- YF3 (111) (Pnma)/Li2AgSb (110) (F-43m) heterointerface: r2SCAN+rVV10 with HSE06 band edges VBM of YF3 relative to Li2AgSb -8.15 eV, CBM of YF3 relative to Li2AgSb 1.50 eV
- SrPdCoAl5 (Imm2): PET-OMat-S (machine-learned potential) atomic volume 18.5 Å³ per atom
- LaY2Pd2AgIn3 (Amm2): r2SCAN meta-GGA intraband plasma frequency 3.26 eV, rms Fermi velocity ⟨v_F²⟩^(1/2) 4.08 ×10⁵ m/s, resistivity–mean free path product (ρλ) 21.7 ×10⁻¹⁶ Ω m², ω_p,min 2.40 eV, largest principal plasma frequency 4.45 eV, ρλ product along the best axis 12.2 ×10⁻¹⁶ Ω m²
- NaLiS (P4/nmm): r2SCAN meta-GGA valence-band separation E_v1 − E_v2 0.00 eV
- ZnMg2S2Se (C2): DFT (PBEsol) frequency of the lowest Γ-point optical mode (negative values denote imaginary frequencies) 70.48 cm-1, average electronic part of the relative permittivity 6.628, polarization-averaged long-wavelength refractive index 2.575
- Ba3ScB9O18 (P63/m): r2SCAN meta-GGA valence-band separation E_v1 − E_v2 0.00 eV
- SrF2 (110) (Fm-3m) covered by Zn3P2 (100) (P42/nmc): r2SCAN+rVV10 ideal work of separation (W_sep) 0.79 J/m^2, minimum atom–atom distance between film and substrate 2.03 Å, interfacial dipole 2.45 eV
- CeRhAsN (P4/nmm): r2SCAN meta-GGA EFG V_zz (Rh) 1.56 ×10²¹ V/m², quadrupole asymmetry parameter for rhodium 0.00, EFG V_zz (As) -4.13 ×10²¹ V/m², quadrupole asymmetry parameter for arsenic 0.00, abs(C_Q) for As 31.0 MHz, highest NQR transition frequency for As 15.5 MHz
- C8H12FN7O3 (P-1): r2SCAN+rVV10 m_e* at 7° from [101] 12 mₑ, electron effective mass at 19° from the normal to the ac plane 13 mₑ, m_e* at 19° from [10−1] 22 mₑ
- cubic BaSnO3 (Pm-3m): HSE06 hybrid DFT theoretical direct gap E_g^dir 2.93 eV [experiment: smallest direct gap 3.5 eV (single crystal, onset of direct absorption, approximate, ellipsometry)]
- Ca2SnO4 (calcium orthostannate) (Pbam): r2SCAN+rVV10 atomic volume 12.9 Å³ per atom [experiment: volume 13.02 Å³/atom (diffraction)]
- Cmcm VB(010) on Pmn21 Te2SO7(010): r2SCAN+rVV10 with HSE06 band edges (remark: this method failed a lab check: a barrier's change between two metals on one substrate) electron barrier height 1.05 eV, hole barrier height 3.78 eV
- (11-20)-oriented TiPt2Al4 surface (R-3m), 10.7 Å thick film: HSE12s net spin moment 0.14 μ_B/atom
- LaYO3 (R-3), gap: HSE06, wavelength: 589, thickness: 500: r2SCAN with independent particles and HSE06's gap, where absorption reaches 1 per μm photon energy at which the absorption coefficient reaches 1 μm⁻¹ 4.85 eV
- Y3Ga5O12 garnet: r2SCAN meta-GGA electron effective mass for density of states calculations 0.35 mₑ, effective density of states for electrons at T = 300 K 5.1e+18 cm^-3, energy offset of the second conduction band from the first 1.08 eV, effective hole mass 5.8 mₑ, m_dh* 14 mₑ, effective density of states at the valence band edge at 300 K 1.4e+21 cm^-3
- Rb2MoOCl5 (I4mm), +1% (110) biaxial strain: r2SCAN meta-GGA atomic volume 27.6 Å³ per atom
- CaIn2As2O7 (R32): r2SCAN meta-GGA theoretical a_V (lowest direct gap) -0.81 eV, inverse volume compressibility 45.4 GPa
- La2Pd5Ge (I4mm): r2SCAN meta-GGA intraband plasma frequency 1.29 eV, rms Fermi velocity ⟨v_F²⟩^(1/2) 3.07 ×10⁵ m/s, resistivity–mean free path product (ρλ) 120 ×10⁻¹⁶ Ω m², ω_p,min 1.22 eV, largest principal plasma frequency 1.33 eV, ρλ product along the best axis 117 ×10⁻¹⁶ Ω m²
- BaSr2TeSeS (P1), 2 + 2 superlattice: HSE06 hybrid DFT atomic volume 33.9 Å³ per atom
- Ta2Co (I4/mcm), ε_[001] = -0.8%, uniaxial: PET-OMAD-S (machine-learned potential) atomic volume 15.0 Å³ per atom [experiment: unstrained Ta2Co (I4/mcm): volume 15.49 Å³/atom (diffraction)]
- Fe3P6O20 (C2221): r2SCAN+U effective density of states at the valence band edge at 300 K 2.6e+20 cm^-3, VB1–VB2 splitting in the spin channel of the VBM 0.00 eV, splitting between the highest spin-up and highest spin-down valence states 0.05 eV
- In7GaP6Sb2 (Cm), Ge_In center (site 4 of 5), site fraction 1/14: r2SCAN+D3(BJ) (remark: doubtful) ΔE_sub 1.37 eV
- Pr(HPO3)(H2PO2)·2H2O (P212121): r2SCAN+rVV10 in-plane m_e* 1.3 mₑ, electron effective mass for density of states calculations 3.5 mₑ, effective density of states for electrons at T = 300 K 1.6e+20 cm^-3, energy offset of the second conduction band from the first 0.00 eV, effective hole mass 3.1 mₑ, hole eff. mass (in-plane) 2.1 mₑ
- Ti2PS10 (P21212): r2SCAN+rVV10 effective mass of electrons along the crystallographic a axis 1.1 mₑ, electron m* (∥ b) 1.3 mₑ, electron effective mass m_e* along the c direction 20 mₑ